Calculated properties

formula & space group & case & theory & remark & result & expt. \\
\hline
I-42d AgInSe2(110) on F-43m TiCoSb(110) & - & - & r2SCAN+rVV10 & - & ideal work of separation 1.90 J m-2; minimum atom–atom distance between film and substrate 2.35 Å; interfacial dipole 0.43 eV & - \\
magnesium orthogermanate & Pnma & - & r2SCAN & - & calculated bandgap 4.35 eV & Mg2GeO4 (spinel, Fd-3m): optical gap = 5.1 eV (film, spectroscopic ellipsometry) \\
RuNbTe & R-3m & - & r2SCAN+rVV10 & - & calculated bandgap 0.00 eV & - \\
C2H9N4O4P & Cc & - & r2SCAN+rVV10 & - & convex hull distance ΔE_hull 85 meV/atom; crystal binding energy relative to isolated atoms 4.33 eV atom⁻¹; ρ 1.75 g/cm3 & - \\
RhRb2Te3O12 & R-3m & - & r2SCAN & - & in-plane electron effective mass m*ab 21 m_e; me*[001] 4.4 m_e & - \\
MnCoGe & P3m1 & dilute B solute on Ge's site & r2SCAN & with a chemical potential of 0.0 eV for the replaced atom & heat of solution ΔH_sol from the pure element -0.32 eV & - \\
ordered Sn0.4375Si0.0625Ge0.5 & P1 & neutral Si-on-Sn antisite defect (site 1 of 7), 32 atoms/cell & CAM-B3LYP & - & calculated largest gap near EF 1.466 eV; calculated energy gap between occupied and unoccupied states 1.466 eV & - \\
MgCaBaAs2 & Cmc21 & holes & r2SCAN+SOC & The undoped crystal's own electrons and holes change the coefficient by 10 μV/K or more up to 10¹⁸ per cm³ at 900 K, and the second set's often at heavier doping and lower temperature too. Those values hang on the gap, and on giving electrons and holes the same relaxation time. r2SCAN usually makes a gap too narrow. HSE06 gives these bands a gap of 1.19 eV & S at carrier concentration 1e+18 cm⁻³ and T = 900 K 556 μV/K; S at carrier concentration 1e+19 cm⁻³ and T = 900 K 396 μV/K; S at carrier concentration 1e+20 cm⁻³ and T = 900 K 214 μV/K; S at carrier concentration 1e+21 cm⁻³ and T = 900 K 86 μV/K & - \\
K2SCl6 & C2/m & - & HISS & - & mean atomic volume 26.0 A^3/atom & - \\
Al4PAs2Sb & R3m & at 6 GPa & PBEsol & - & mean atomic volume 22.1 A^3/atom & - \\
Ga4InAu3La2 & P-4m2 & - & r2SCAN & - & reflectivity (450 nm) 52 %; reflectivity (550 nm) 53 %; reflectivity (633 nm) 54 %; reflectivity (650 nm) 54 % & - \\
ordered Mg0.75Zn0.25Se & Amm2 & - & r2SCAN & - & ρ 3.714 g/cm3; ⟨dNN⟩ 2.515 Å; a 4.151 Å; b-axis lattice constant 8.314 Å; lattice constant c 11.77 Å; ⟨d⟩ from the Mg site to its 4 NNs 2.563 Å & - \\
VCu2RbS4 & Ama2 & - & an optimally tuned hybrid with spin-orbit coupling & - & calculated bandgap 2.52 eV & band gap = 1.45 eV (optical measurement) \\
RuNiY2 & P4/mmm & - & r2SCAN & - & incompressibility 100 GPa & - \\
non-crystalline Sb19Ge18Se45Te18 & - & - & r2SCAN+rVV10 & a learned potential made the glass & mass density 4.973 g/cm3; elastic modulus 18.5 GPa; average CN 2.59; mean bond distance 2.570 Å; E_form -0.133 eV atom⁻¹ & - \\
MgZr5Sn3 & P63/mcm & - & r2SCAN & - & bulk resistivity times mean free path along the axis where the product is largest 50.2 ×10⁻¹⁶ Ω m²; current spin polarisation P 3 % & - \\
GaCsO2 (331) & Fd-3m & - & r2SCAN & perhaps lowered by a distortion & surface energy σ 0.79 J m-2 & - \\
CrCsAs2S7 & C2 & lattice parameters set to CsCrP2S7 values & HSE06 & - & magnetization M 0.27 μ_B/atom & - \\
ordered Hf0.25Ti0.75 & P63/mmc & - & r2SCAN & - & formation enthalpy 0.03 eV atom⁻¹ & - \\
Ag4PoSe & Amm2 & - & r2SCAN & - & shortest Ag–Se bond length 2.79 Å; shortest Ag–Po bond length 2.96 Å & - \\
Co2CaGe2 & I4/mmm & Pd at infinite dilution & r2SCAN & it replaces Co & solution energy E_sol at solute saturation 0.22 eV; volume change 6.9 Å³ per solute atom & - \\
PuCrO6 & C2 & - & r2SCAN+rVV10 & - & magnetic polarization J 0.21 T & - \\
AlGa2N3 & P3m1 & at 5 GPa & B1WC & - & calculated Eg (direct) 3.713 eV & AlGa2N3 (alloy, P63mc): band gap = 4.09 eV (film, photoluminescence peak) \\
LuRbO2 & R-3m & gap: HSE06, wavelength: 589, thickness: 500 & r2SCAN with independent particles and HSE06's gap, where absorption reaches 1 per μm & by direct transitions alone, 0.13 eV above the indirect gap & optical absorption edge taken at α = 1 μm⁻¹ 5.16 eV & - \\
AlNi2Fe2 & R-3m & - & SevenNet-0 (machine-learned potential) & - & min. optical phonon freq. at Γ (imag. as negative) 159.1 cm-1 & - \\
TiRuRhMg & F-43m & on the lattice of TiRuRhIn & r2SCAN & - & ⟨dNN⟩ 2.712 Å; ⟨d⟩ from the Mg site to its 8 NNs 2.712 Å & - \\
Rh2SrGe & Cmcm & - & r2SCAN & - & spectral width of the indefinite-permittivity range 0.00 eV; ⟨ε2^inter⟩ (800–2500 nm) 37 & - \\
ordered Mg0.75Zn0.25S & P-43m & electrons in the conduction band & HSE06+SOC & - & maximum power factor divided by relaxation time at 900 K with a Seebeck coefficient magnitude of at least 100 μV/K 10 ×10¹⁰ W/(m K² s) & - \\
Li2TaNbO6 & R3 & O vacancy, site 9b at 0.05 0.34 0.78 & DD-RSH-CAM & further charges may be stable & zero-phonon line for hole capture in charge state +1 5.07 eV; lattice reorganization energy λ (h⁺ capture, initial q = +1) 1.12 eV; average phonon energy ⟨ħω⟩ for hole trapping at a defect of charge +1 64 meV; lower bound to the Huang-Rhys S factor for hole capture at a centre in charge state +1 17.4; classical barrier ΔEb for non-radiative hole capture in the +1 charge state 3.50 eV; PL peak position for radiative hole capture by the +1 charge state 3.96 eV & - \\
C20H13F3N2O2 & P-1 & - & r2SCAN+rVV10 & - & 2p orbital population per C atom (occupied states) 2.7; occupied C 2p band center relative to the valence band maximum -4.91 eV; 1s orbital population per H atom (occupied states) 0.7; occupied H 1s band center relative to the valence band maximum -5.71 eV; 2p orbital population per O atom (occupied states) 4.5; occupied O 2p band center relative to the valence band maximum -3.33 eV & - \\
C16H6S6 & C2/c & at 6 GPa & rVV10 & - & min. optical phonon freq. at Γ (imag. as negative) 41.27 cm-1 & - \\
SrGe0.75Si0.25O3 & C2/c & disordered solid solution & r2SCAN & - & heat of mixing 2.5 meV/atom; solid-solution interaction parameter W 0.066 eV per shared site; ρ 4.17 g/cm3; deviation from Vegard's law, (V − V_Vegard)/V_Vegard 0.1 % & - \\